Computed values

Task: estimate the MACE-MPA-0+D3(BJ) (machine-learned potential) result for a 2D form of PH4I [P4/nmm] (2-layer).
Answer: cleavage energy 0.54 J/m2

Q: What does r²SCAN+rVV10 with HSE06 band edges give for a film of TiO2(110) (P4_2/mnm) on BN(0001) (P6_3/mmc)?
A: The valence offset (film less substrate) is -1.45 eV and the conduction offset (film less substrate) is -3.59 eV.

Task: estimate the r²SCAN+rVV10 result for germanium monoselenide [R-3m] (300 K).
Answer: lattice thermal conductivity (a) 7.7 W/(m K), lattice thermal conductivity (b) 7.7 W/(m K) and lattice thermal conductivity (c) 1.1 W/(m K)
Measurements on GeSe (Pnma) find a thermal conductivity of 2.5 W/(m K) (300 K) and a thermal conductivity of 1.57 W/(m K) (polycrystal, 94% dense, 300 K, laser flash).

Task: estimate the r²SCAN result for Nb2VW [Fm-3m].
Answer: unscreened plasma energy of free electrons 5.14 eV, lowest plasmon 11.40 eV, sunlight absorbed by an opaque piece 36 %, daylight through a 10 nm film 18 % and mean interband ε2 from 800 to 2500 nm 50

Task: estimate the HSE result for TiTcO4 [I4_1md].
Answer: largest atomic moment 1.68 μB, magnetisation 0.00 T and lead of parallel spins over the best other order -73 meV per magnetic atom

Task: estimate the GGA-PBEsol result for MgGa2Te2Se2 [C2].
Answer: static permittivity 11.1

Task: estimate the r²SCAN with HSE06 band edges result for the F_O defect in wolframite-type magnesium molybdate [P2/c] (4g site at (0.28, 0.39, 0.06)) (remark: further charges may be stable).
Answer: emission width at 300 K (hole capture at charge 0) 0.65 eV

Task: estimate the r²SCAN result for the O 1s XPS peak of dicopper oxide [Pn-3m] (reference: IrO2, in space group 136).
Answer: binding energy from the valence band top 530.92 eV, binding energy shift 0.92 eV, initial state part of the shift 0.10 eV and screening part of the shift 0.82 eV

Task: estimate the r²SCAN+rVV10 result for indium(I) sulfide [P31m].
Answer: colour CIELAB (L*) 78, colour CIELAB (a*) 1, colour CIELAB (b*) 1 and colour CIELAB (C*) 1

Task: estimate the r²SCAN with HSE06 band edges result for the Si_C defect in beryllium carbide [Fm-3m] (growth conditions giving the lowest defect formation energy).
Answer: formation energy with Fermi level in mid gap 4.78 eV

Q: What does r²SCAN with HSE06 band edges give for the Na_Ca defect in calcium dihydrogen diphosphate [C2/c] (growth conditions giving the lowest defect formation energy) (remark: further charges may be stable)?
A: The formation energy with Fermi level in mid gap is -0.49 eV.

Q: What does HSE06 + spin-orbit coupling give for CuHg2InS4 [Pmn21]?
A: The undoped conductivity over relaxation time (600 K) is 0.0040 ×10¹⁸ per Ω m s and the undoped conductivity over relaxation time (900 K) is 0.079 ×10¹⁸ per Ω m s.

Task: estimate the r²SCAN result for Zr6CrSn2 [P-62m].
Answer: energy of formation -0.33 eV/atom

Task: estimate the r²SCAN result for AgGaAl6 [P4/mmm].
Answer: calculated band gap 0.00 eV

Task: estimate the r²SCAN result for AgCuPO4 [I-4] (300 K).
Answer: median speed (heat carriers along the worst direction) 1.5 km/s and median lifetime (heat carriers along the worst direction) 15 ps

Task: estimate the HSE06 + spin-orbit coupling result for p-type conduction in T2-MgAl2C2 [P-3m1].
Answer: highest power factor over relaxation time (300 K) 21 ×10¹⁰ W/(m K² s), highest power factor over relaxation time (600 K) 41 ×10¹⁰ W/(m K² s) and highest power factor over relaxation time (900 K) 60 ×10¹⁰ W/(m K² s)

Q: What does r²SCAN+rVV10 shifted to the HSE06 gap give for Cd4PoSe3 [Pmm2]?
A: The calculated onset above band gap is 0.16 eV, the onset of direct absorption at 10 per μm is 2.55 eV, the direct absorption at 589 nm is 7.2 per μm and the efficiency of an ideal solar cell 0.5 μm thick by direct absorption is 17.2 %.

Task: estimate the GGA-PBEsol result for the Va_Zr (q = 0) defect in ZrCo5 [F-43m] (24-atom cell, Co-rich growth conditions).
Answer: defect formation energy 4.01 eV

Q: What does r²SCAN give for Cu15Ta3Nb2S20 [P-42m]?
A: The bulk over shear modulus is 1.57, the longitudinal sound speed is 4.11 km/s, the transverse sound speed is 2.41 km/s, the mean sound speed is 2.68 km/s, the Debye temperature is 290 K and the minimum lattice thermal conductivity is 0.66 W/(m K).

Task: estimate the r²SCAN+U+rVV10 result for CoWO3(CO3) [R3] (remark: the magnetic order is undecided).
Answer: net moment 0.00 μB/atom

Task: estimate the r²SCAN+rVV10 with HSE06 band edges result for the Cr_Cd defect in HgCd2Te2Se [Cmc2_1] (growth conditions giving the lowest defect formation energy).
Answer: formation energy with Fermi level in mid gap 1.30 eV

Task: estimate the r²SCAN+rVV10 result for Pt3PdGe4 [Pm].
Answer: volume 16.2 Å³/atom

Q: What does r²SCAN give for Ca2Ni4InSn3 [P-4m2]?
A: The volume is 19.7 Å³/atom.

Task: estimate the r²SCAN result for CaPtGa3 [Cmcm].
Answer: states at Fermi level with spin-orbit coupling 0.24 per eV per atom